DFT results

We ran MACE-MPA-0 (machine-learned potential) on monoclinic C4CrNb2Zr (No. 12) and found that its volume per atom is 11 Å3/atom.

When CoIn2 (Fddd) is measured, the volume is 18.46 Å³/atom (diffraction). We ran N12 on tetragonal CoIn2 (No. 140) and found that its volume per atom is 18 Å3/atom.

We ran SevenNet-0 (machine-learned potential) on monoclinic O4PdPtRb2 (No. 5) (ordered variant in Amm2) and found that its volume per atom is 23 Å3/atom.

We ran mBEEF on tetragonal AgInS4Si (No. 82) and found that its volume per atom is 24 Å3/atom.

Experimentally, Cu2ZnSnSe4 (I-42m) has a volume of 22.93 Å³/atom (diffraction). When kesterite Cu2ZnSnSe4 (I-4) is calculated with BLYP+D3, the volume per atom is 24 Å3/atom.

When orthorhombic Cu5InZn7 (No. 44) is calculated with r2SCAN meta-GGA, the volume per atom is 14 Å3/atom.

When B2 AlCo (No. 221) is calculated with EAM (force field), the volume per atom is 13 Å3/atom.

We ran r2SCAN+D3(BJ)-ATM on RbTlS (R3m) and found that its volume per atom is 34 Å3/atom.